Calculated properties

Within r2SCAN, tetragonal Tm5Co4Ge10 in P4/mbm is found to have an energy above the convex hull of 0.0 meV atom⁻¹, a N(E_F) of 0.44 per eV per atom, a γ_bare of 19.8 mJ/(mol K²) and a crystallographic density D_x of 9.20 g/cc. Within r2SCAN, monoclinic LiEuYS3 in C2/m is found to have an energy above the convex hull of 4 meV atom⁻¹, an E_coh of 5.02 eV atom⁻¹, a N(E_F) of 0.25 per eV per atom, a γ_bare of 3.54 mJ/(mol K²) and a crystallographic density D_x of 4.36 g/cc. Within r2SCAN, trigonal Mg2SiO4 in P-3m1 is found to have a C_V,m at 50 K of 6.3 J/(mol K), a C_V,m at 100 K of 32.2 J/(mol K), a C_V,m at 200 K of 84.0 J/(mol K), a C_V,m at 298 K of 116.2 J/(mol K), a C_V,m at 600 K of 154.7 J/(mol K) and a C_V,m at 1000 K of 166.6 J/(mol K). In the lab, Mg2SiO4 (forsterite, Pnma) shows a heat capacity of 119 J/(mol K) (300 K). Within r2SCAN, non-crystalline Co0.69Zr0.07B0.24 (remark: a learned potential made the glass) is found to have a vibrational entropy S_vib at 300 K of 2.98 k_B per atom and a zero-point vibrational energy of 50.4 meV atom⁻¹. Within r2SCAN, orthorhombic Y2IrB10 in Pbam is found to have an energy above the convex hull of 0.0 meV atom⁻¹, an E_coh of 6.55 eV atom⁻¹, a N(E_F) of 0.15 per eV per atom, a γ_bare of 4.4 mJ/(mol K²), a crystallographic density D_x of 5.94 g/cc and an energy of formation including the spin-orbit interaction of -0.600 eV atom⁻¹. Within PBEsol+DMFT, hexagonal YPd2Sn in P63/mmc is found to have a Sommerfeld constant of 4.564 mJ/(mol K²). Y8GaGe3Te4 in R-3m was studied in r2SCAN+rVV10, where its energy above the convex hull equals 48 meV atom⁻¹, its E_coh equals 5.08 eV atom⁻¹, its N(E_F) equals 0.40 per eV per atom, its γ_bare equals 15.2 mJ/(mol K²), its crystallographic density D_x equals 5.72 g/cc and its energy of formation including the spin-orbit interaction equals -1.333 eV atom⁻¹. Within r2SCAN, Ca2Ni3Sn5 in Ibam is found to have an energy above the convex hull of 31 meV atom⁻¹, an E_coh of 3.84 eV atom⁻¹, a N(E_F) of 0.38 per eV per atom, a γ_bare of 9.0 mJ/(mol K²), a crystallographic density D_x of 6.72 g/cc and an energy of formation including the spin-orbit interaction of -0.400 eV atom⁻¹. Within r2SCAN, monoclinic Y2GaSi in P21/m is found to have an energy above the convex hull of 0.0 meV atom⁻¹, an E_coh of 4.79 eV atom⁻¹, a N(E_F) of 0.37 per eV per atom, a γ_bare of 3.48 mJ/(mol K²) and a crystallographic density D_x of 5.02 g/cc. tetragonal Zr2Ru5SnSi2 in P4/mbm was studied in r2SCAN, where its energy above the convex hull equals 0.0 meV atom⁻¹, its E_coh equals 6.27 eV atom⁻¹, its N(E_F) equals 0.22 per eV per atom, its γ_bare equals 5.1 mJ/(mol K²), its crystallographic density D_x equals 9.18 g/cc and its energy of formation including the spin-orbit interaction equals -0.719 eV atom⁻¹. PtCoNi4 in Pmmm was studied in PBEsol+DMFT, where its Sommerfeld constant equals 119.82 mJ/(mol K²). Within r2SCAN, orthorhombic ZrTa3Si2 in Fmm2 is found to have an energy above the convex hull of 62 meV atom⁻¹, an E_coh of 7.12 eV atom⁻¹, a N(E_F) of 0.55 per eV per atom, a γ_bare of 7.86 mJ/(mol K²), a crystallographic density D_x of 11.42 g/cc and an energy of formation including the spin-orbit interaction of -0.643 eV atom⁻¹. Within PBEsol+DMFT, ε-FeSi-type NiSi (-2.4% uniaxial deformation along [111]) is found to have a Sommerfeld constant of 1.432 mJ/(mol K²). In the lab, unstrained NiSi (Pnma) shows a Sommerfeld coefficient of 1.73 mJ/(mol K²). ZrFe6Al6 in Immm was studied in r2SCAN, where its energy above the convex hull equals 0.0 meV atom⁻¹, its E_coh equals 4.60 eV atom⁻¹, its N(E_F) equals 0.45 per eV per atom, its γ_bare equals 13.8 mJ/(mol K²) and its crystallographic density D_x equals 5.48 g/cc. tetragonal YZr2Co3 in P4/mmm was studied in r2SCAN, where its energy above the convex hull equals 0.0 meV atom⁻¹, its E_coh equals 5.21 eV atom⁻¹, its N(E_F) equals 0.38 per eV per atom, its γ_bare equals 5.34 mJ/(mol K²) and its crystallographic density D_x equals 7.12 g/cc. Within r2SCAN+rVV10, In0.53Ga0.28Sn0.12Hf0.07O1.59 glass (remark: a learned potential made the glass) is found to have a vibrational entropy S_vib at 300 K of 2.54 k_B per atom and a zero-point vibrational energy of 64.6 meV atom⁻¹. Within r2SCAN+rVV10, orthorhombic Ba6P3O in Cmc21 is found to have a C_V,m at 50 K of 119 J/(mol K), a C_V,m at 100 K of 188 J/(mol K), a C_V,m at 200 K of 229 J/(mol K), a C_V,m at 298 K of 240 J/(mol K), a C_V,m at 600 K of 247 J/(mol K) and a C_V,m at 1000 K of 249 J/(mol K). trigonal AgMnIrO6 in P-31c was studied in r2SCAN, where its energy above the convex hull equals 50 meV atom⁻¹, its E_coh equals 4.35 eV atom⁻¹, its N(E_F) equals 0.26 per eV per atom, its γ_bare equals 5.58 mJ/(mol K²), its crystallographic density D_x equals 7.34 g/cc and its energy of formation including the spin-orbit interaction equals -0.999 eV atom⁻¹. Within PBEsol+DMFT, cubic NbCo4Pt in F-43m ((001) biaxial strain, ε_∥ = +3%, ε_⊥ = 0) is found to have a Sommerfeld constant of 83.10 mJ/(mol K²). Within r2SCAN, monoclinic WNi4Cu in C2/m is found to have an energy above the convex hull of 91 meV atom⁻¹, an E_coh of 5.04 eV atom⁻¹, a N(E_F) of 0.84 per eV per atom, a γ_bare of 11.88 mJ/(mol K²), a crystallographic density D_x of 11.69 g/cc and an energy of formation including the spin-orbit interaction of 0.043 eV atom⁻¹. amorphous Co80Hf20 was studied in r2SCAN (remark: a learned potential made the glass), where its vibrational entropy S_vib at 300 K equals 3.98 k_B per atom and its zero-point vibrational energy equals 32.2 meV atom⁻¹. monoclinic CuV3O8 in Cm was studied in r2SCAN, where its energy above the convex hull equals 53 meV atom⁻¹, its E_coh equals 5.59 eV atom⁻¹, its N(E_F) equals 0.36 per eV per atom, its γ_bare equals 10.2 mJ/(mol K²) and its crystallographic density D_x equals 3.86 g/cc. Within r2SCAN, SrRhCuSb2 in P4/nmm is found to have an energy above the convex hull of 106 meV atom⁻¹, an E_coh of 3.85 eV atom⁻¹, a N(E_F) of 0.55 per eV per atom, a γ_bare of 6.50 mJ/(mol K²), a crystallographic density D_x of 7.40 g/cc and an energy of formation including the spin-orbit interaction of -0.601 eV atom⁻¹. cubic FeBe2 in Fd-3m (double counting: fixed, bands: r2scan, kelvin: 600) was studied in r2SCAN+DMFT at 600 K with a fixed double counting, where its spectral weight on magnetic ions normalised to the total at the poorer edge of the DMFT energy gap, assigned 0 if there is no gap or a broad band sets it equals 0.00 % and its electronic heat capacity coefficient by DMFT equals 18.6 mJ/(mol K²). Experiment gives FeBe2 (P63/mmc) a Sommerfeld coefficient of 4.32 mJ/(mol K²). monoclinic InGaV2O8 in C2/m was studied in r2SCAN, where its α_V/3 (300 K) equals 5.356 10⁻⁶/K, its Grüneisen γ(300 K) equals 0.623, its Cp (300 K) equals 217.3 J/(mol K) and its entropy S at T = 298.15 K equals 212.6 J/(mol K). cubic Cs3Sn4Br12 in Im-3m was studied in r2SCAN+rVV10, where its energy above the convex hull equals 48 meV atom⁻¹, its E_coh equals 3.01 eV atom⁻¹, its N(E_F) equals 0.13 per eV per atom, its γ_bare equals 5.7 mJ/(mol K²), its crystallographic density D_x equals 4.13 g/cc and its energy of formation including the spin-orbit interaction equals -1.214 eV atom⁻¹. orthorhombic La2SnO2S3 in Pnma was studied in r2SCAN, where its vibrational entropy at 50 K equals 25.6 J/(mol K), its vibrational entropy at 100 K equals 76.8 J/(mol K), its vibrational entropy at 200 K equals 168.0 J/(mol K), its vibrational entropy at 298 K equals 235.2 J/(mol K), its vibrational entropy at 600 K equals 365.6 J/(mol K) and its vibrational entropy at 1000 K equals 465.6 J/(mol K). Within r2SCAN, monoclinic YZn11Al in C2/m is found to have an energy above the convex hull of 9 meV atom⁻¹, an E_coh of 2.04 eV atom⁻¹, a N(E_F) of 0.21 per eV per atom, a γ_bare of 6.6 mJ/(mol K²) and a crystallographic density D_x of 6.98 g/cc. Within PBEsol+DMFT at 600 K with a fixed double counting, orthorhombic Ca7Ni20H23 in Cmmm (double counting: fixed, bands: pbesol, kelvin: 600) is found to have a spectral weight on magnetic ions normalised to the total at the poorer edge of the DMFT energy gap, assigned 0 if there is no gap or a broad band sets it of 0.00 % and an electronic heat capacity coefficient by DMFT of 180 mJ/(mol K²). tetragonal ScCuAg in P4/mmm was studied in r2SCAN, where its energy above the convex hull equals 29 meV atom⁻¹, its E_coh equals 3.84 eV atom⁻¹, its N(E_F) equals 0.35 per eV per atom, its γ_bare equals 2.49 mJ/(mol K²) and its crystallographic density D_x equals 7.16 g/cc. Within r2SCAN, rhombohedral Zr3Fe7ZnAl in R3m is found to have an energy above the convex hull of 60 meV atom⁻¹, an E_coh of 4.74 eV atom⁻¹, a N(E_F) of 0.46 per eV per atom, a γ_bare of 12.8 mJ/(mol K²) and a crystallographic density D_x of 7.28 g/cc. CuNi2In in I-4m2 was studied in PBEsol+DMFT, where its Sommerfeld constant equals 7.552 mJ/(mol K²).